Simulation summary

1. BaCu3InS4 (Ama2): HSE computed band gap 2.03 eV [lab value: band gap = 2.02 eV (UV-vis diffuse reflectance)]
2. CuNb3O8 (P21/c): HSE computed band gap 2.09 eV [lab value: band gap = 1.3 eV (300 K)]
3. Sc3FeC4 (Immm), no spin: r²SCAN computed band gap 0.00 eV [lab value: Sc3FeC4 (Immm): band gap = 0 eV (a metal, no gap)]
4. KCaCl3 (Cmcm): r²SCAN+rVV10 computed band gap 5.86 eV
5. SiBr4 (I-42m), at 1 GPa: evGW@r²SCAN computed band gap 7.60 eV
6. Ba3Sr6La6Al6Re4O35 (Immm): HSE computed band gap 1.54 eV
7. LaEuTe2 (R-3m): HSE computed band gap 0.00 eV
8. Mg3Se2S (Cc): GW (G₀W₀@r²SCAN) computed band gap 4.84 eV
9. NbSi2O6 (P-31m): PBEsol+DMFT computed band gap 0.56 eV
10. SrGaSiH (P3m1), -1.2% biaxial strain in the (10-10) plane: HSE computed band gap 0.87 eV
11. GdCuS2 (P21/c): HSE computed band gap 2.19 eV
12. cubic K2TeBr6, -3% uniaxial strain along [001], other dimensions held: DD-PBE0 computed band gap 3.23 eV [lab value: unstrained K2TeBr6 (P21/c): optical gap = 2.17 eV (optical)]
13. Fe2Ga2S5 (P63/mmc): HSE computed band gap 1.32 eV
14. Cd4Hg2STe5 (P3m1), -2% biaxial strain in the (0001) plane: LDA computed band gap 0.00 eV
15. Fe17O18 (P-1): r²SCAN+U computed band gap 1.42 eV
16. Cu2ZnSiSe2Te2 (Fmm2): HSE computed band gap 1.03 eV
17. CmPt2Sn (P63/mmc): r²SCAN computed band gap 0.00 eV
18. GaAs (Cmc21): HSE computed band gap 1.34 eV [lab value: GaAs (sphalerite, F-43m): band gap = 1.43 eV (at Γ)]
19. Ti5Co2 (C2/c), at 15 GPa: MS1 computed band gap 0.00 eV
20. Cs4RbTlBi2 (P-6m2): HSE computed band gap 0.00 eV
21. CuNCO (Cmcm), at 8 GPa: HSE06+D3 computed band gap 2.53 eV
22. HgIn2Te2 (P21/m): HSE computed band gap 0.00 eV
23. K4(CO3)2·3H2O (C2/c): HSE computed band gap 6.17 eV
24. Ba5Co5O14 (P-3m1): r²SCAN+rVV10 computed band gap 0.33 eV
25. ZrCoZn5 (P4/mmm): TM computed band gap 0.00 eV
26. TlMgSbBr6 (P312): HSE computed band gap 3.40 eV
27. UAu2Si2 (P4/nmm): HISS (remark: not the ground state) computed band gap 0.00 eV [lab value: UAu2Si2 (I4/mmm): band gap = 0 eV (a metal, no gap)]
28. K2BeS2 (Ibam): r²SCAN computed band gap 3.84 eV
29. TaWMo4CuIr (Pmm2), +3% biaxial strain in the (010) plane, other dimensions held: HISS computed band gap 0.00 eV
30. Ba2Zn4In3Ga (P-4m2): r²SCAN computed band gap 0.00 eV
31. 4H-SiC, +3% biaxial strain in the (10-10) plane, other dimensions held: WC computed band gap 1.83 eV [lab value: unstrained SiC (4H, P63mc): band gap = 3.3 eV (indirect)]
32. Na2Ni(SeO4)2 (P-1): HSE computed band gap 4.81 eV